First-principles data

Calculations on TiNi5 (Cmmm) with r²SCAN (remark: without LO-TO splitting) yield a highest phonon wavenumber at q = 0 (without LO–TO splitting) of 282 cm^-1.
With HSE, we obtain for CuBr (P6<sub>3</sub>mc, #186) (at 3 GPa) a calculated direct gap E<sub>g</sub>,dir of 2.236 eV. In the lab, CuBr (F-43m) at ambient pressure shows an optical gap of 2.97 eV (the lowest exciton, extrapolated to 0 K).
With r2SCAN+rVV10, we obtain for Co<sub>2</sub>Cr (Cmcm, #63) (-2% (001) biaxial strain) a DOS within ~0.2 eV of E<sub>F</sub> of 1.033 states/eV per atom, a ΔE vs. the undeformed cell of 16.99 meV atom⁻¹ and a mean in-plane normal stress in the tension-positive convention of -14.02 GPa.
Calculations on a neutral Cl vacancy in RbCl2F (P4/mmm) (32-atom cell, from the pure elements) with DFT-LDA (remark: doubtful: it includes the strain energy of another functional's geometry) yield a defect formation energy of 1.7 eV.
With r²SCAN, we obtain for Pt<sub>5</sub>PdSc<sub>6</sub> (Cmmm, #65) an imaginary part of the interband dielectric function at 3 eV of 2.9 and an imaginary part of the interband dielectric function at 5 eV of 20.
With SOGGA11, we obtain for SnAu<sub>2</sub>Sr (R-3m, #166) a cell volume per atom of 27 Å3/atom.
With r2SCAN+rVV10, we obtain for C36H28N2NiO2 (P-1) an electric field gradient V<sub>zz</sub> at N of 3.37 ×10²¹ V/m², an EFG asymmetry parameter η at the N site of 0.74, an absolute value of the nuclear quadrupole coupling constant of nitrogen of 1.67 MHz, a max. NQR freq. (N) of 1.56 MHz, an electric field gradient V<sub>zz</sub> at Ni of -15.5 ×10²¹ V/m² and an EFG asymmetry parameter η at the Ni site of 0.52.
With r2SCAN+rVV10 with HSE06 band edges, we obtain for Li<sub>Mg</sub> in ordered Mg<sub>0.2</sub>Cd<sub>0.8</sub>Te (R3m, #160) a (0/-) thermodynamic transition level above the valence band edge of 0.09 eV and a (0/-) thermodynamic transition level below the conduction band edge of 1.69 eV.
With HSE, we obtain for elpasolite GdLiCs<sub>2</sub>Br<sub>6</sub> a calculated E<sub>g</sub> of 5.1 eV.
With r2SCAN+U, we obtain for Fe<sub>2</sub>TeO<sub>6</sub> (P4<sub>2</sub>/mnm, #136) an electric field gradient V<sub>zz</sub> at Fe of 2.21 ×10²¹ V/m², an EFG asymmetry parameter η at the Fe site of 0.20, an electric field gradient V<sub>zz</sub> at Te of -2.55 ×10²¹ V/m² and an EFG asymmetry parameter η at the Te site of 0.98.
Calculations on AgBO<sub>2</sub> (Cc, #9) with r²SCAN yield an electron density-of-states effective mass of 0.88 m_e, an electron effective density of states (Nc) at 300 K of 2.1e+19 cm⁻³, an energy distance from the lowest conduction band to the next of 2.40 eV, a hole mass of 1.2 m_e, a valence band DOS mass of 1.8 m_e and an effective density of states at the valence band edge at 300 K of 6.1e+19 cm⁻³.
Calculations on Pu<sub>3</sub>AsO<sub>3</sub> (R-3, #148) with r²SCAN yield a magnetic moment at the Pu site of 4.29 μB, a magnetic moment at the As site of -0.17 μB and a magnetic moment at the O site of -0.05 μB.
Calculations on ScBi<sub>3</sub>Se<sub>6</sub> (P2<sub>1</sub>/m, #11) with HSE yield a highest Γ-point phonon frequency without LO–TO splitting (HSE06) of 220 cm^-1, a HSE06 integrated intensity of the strongest infrared band of 844 km/mol per formula unit, a ΣI_IR/V (all modes, HSE06) of 15.67 km/mol per Å³ and a HSE06-calculated ratio of the strongest infrared line's strength to the summed strength of all lines of 19 %.
With r2SCAN+U and HSE06, we obtain for Cr<sub>3</sub>B<sub>7</sub>O<sub>13</sub>Br (F-43c, #219) a static dielectric constant of 9.
With r2SCAN+SOC, we obtain for SnCd<sub>2</sub>SiP<sub>4</sub> (I-4, #82) an intrinsic σ/τ along the a axis at 900 K of 0.00049 ×10¹⁸ per Ω m s and an undoped electrical conductivity over relaxation time along the c axis at 900 K of 0.00042 ×10¹⁸ per Ω m s.
Calculations on SnGe4Si (Imm2) with LDA+SOC yield a cell volume per atom of 24 Å3/atom.
Calculations on a V<sub>9</sub>NiO<sub>15</sub>(021) slab (P-1, #2) with r2SCAN+rVV10 yield a surface energy per unit area of 1.6 J m-2.
With r²SCAN, we obtain for high-temperature monoclinic BiPO<sub>4</sub> an electric field gradient V<sub>zz</sub> at Bi of -25.3 ×10²¹ V/m², an EFG asymmetry parameter η at the Bi site of 0.19, an absolute value of the nuclear quadrupole coupling constant of bismuth of 259 MHz, a max. NQR freq. (Bi) of 43.0 MHz, an electric field gradient V<sub>zz</sub> at P of -1.56 ×10²¹ V/m² and an EFG asymmetry parameter η at the P site of 0.12.
With r²SCAN, we obtain for AlGaPdRu (F-43m, #216) a heat of formation of -0.6 eV/atom.
With r²SCAN, we obtain for In<sub>3</sub>CuSr<sub>4</sub> (Pmm2, #25) a free-carrier plasma frequency of 2.96 eV, a r.m.s. Fermi speed of 4.50 ×10⁵ m/s, a ρ·λ of 27.9 ×10⁻¹⁶ Ω m², a lowest Drude plasma frequency of 1.16 eV, a plasma frequency along the direction where it is highest of 4.29 eV and a product of resistivity and electron mean free path along the most favourable axis of 14.5 ×10⁻¹⁶ Ω m².
With HSE06+SOC, we obtain for IrSbSe4 (C2/m) a S (undoped, 600 K) of 182 μV/K and a S (undoped, 900 K) of 119 μV/K.
Calculations on CoRh4Ni2Cu (P4mm) (on the lattice of CoPt4Ni2Cu) with GGA-PBEsol yield an elastic constant C<sub>13</sub> of 142.7 GPa, an elastic constant C<sub>33</sub> of 224.3 GPa, an elastic constant C<sub>44</sub> of 120.2 GPa, a largest single-site spin moment (m<sub>max</sub>) of 1.737 μB, a ν (Hill average) of 0.289 and a polycrystalline longitudinal sound velocity of 5.208 km/s.
Calculations on CdGeAs<sub>2</sub> (P-4m2, #115) with r²SCAN yield an elastic constant C<sub>33</sub> of 97.22 GPa, an elastic constant C<sub>44</sub> of 35.60 GPa, a ν (Hill average) of 0.312, a polycrystalline longitudinal sound velocity of 4.171 km/s, a transverse acoustic velocity v<sub>T</sub> in polycrystalline form of 2.181 km/s and an elastic-constant Debye temperature T<sub>D</sub> of 247.0 K. In the lab, CdGeAs2 (I-42d) shows a Poisson's ratio of 0.315, a longitudinal speed of sound of 3.78 km/s and a Debye temperature of 241 K (calorimetric, specific heat).
Calculations on Ba3MnTi2O8 (P-3m1) with r2SCAN+U yield a volume magnetization μ<sub>0M</sub> of 0.26 T.
With r2SCAN+rVV10 with HSE06 band edges, we obtain for the Cu(100)/ML WSe<sub>2</sub> junction (remark: this method failed a lab check: a barrier's change between two contacts, against spectra) a Schottky barrier to the conduction band of 0.717 eV and a Schottky barrier to the valence band of 1.033 eV.
Calculations on P-6m2 LiPd(10-10) on Fm-3m Cu(100), fit 4 with r2SCAN+rVV10 yield a shortest interatomic distance across the interface of 2.40 Å.
With PET-OMat-S (machine-learned potential), we obtain for Ni<sub>3</sub>La<sub>2</sub>Ge (R-3m, #166) a Hill-averaged shear modulus G<sub>H</sub> of 18.85 GPa, a VRH-averaged elastic modulus E of 52.78 GPa, an elastic constant C<sub>11</sub> of 130.4 GPa, an elastic constant C<sub>12</sub> of 59.88 GPa, an elastic constant C<sub>13</sub> of 72.43 GPa and an elastic constant C<sub>33</sub> of 125.3 GPa.
Calculations on Zn<sub>3</sub>BaAs<sub>3</sub> (Pm-3n, #223) with r²SCAN (remark: metallic, and in good metals electrons carry most of the heat) yield a B/G of 7.16, a longitudinal acoustic velocity of 3.55 km/s, a speed of sound (transverse waves) of 1.22 km/s, an average speed of sound of 1.38 km/s, a Debye characteristic temperature of 143 K and an amorphous limit of the lattice thermal conductivity of 0.40 W/m-K.
With PET-OMAD-S (machine-learned potential), we obtain for Al<sub>3</sub>Cu<sub>2</sub>Ba (P6/mmm, #191) a bulk elastic modulus of 72 GPa.
With r²SCAN, we obtain for C14 Laves phase Co<sub>2</sub>Ta an average partial charge on tantalum by Bader partitioning of 0.92 e and an average partial charge on cobalt by Bader partitioning of -0.46 e.
Calculations on Fe<sub>2</sub>YSrO<sub>5</sub> (P4/mmm, #123) with OFR2 yield a calculated E<sub>g</sub> of 0.0 eV.
With r2SCAN+rVV10, we obtain for La3Ge3Br2 (C2/m) (remark: metallic, and in good metals electrons carry most of the heat) a B/G of 1.78, a longitudinal acoustic velocity of 4.19 km/s, a speed of sound (transverse waves) of 2.38 km/s, an average speed of sound of 2.64 km/s, a Debye characteristic temperature of 262 K and an amorphous limit of the lattice thermal conductivity of 0.55 W/m-K.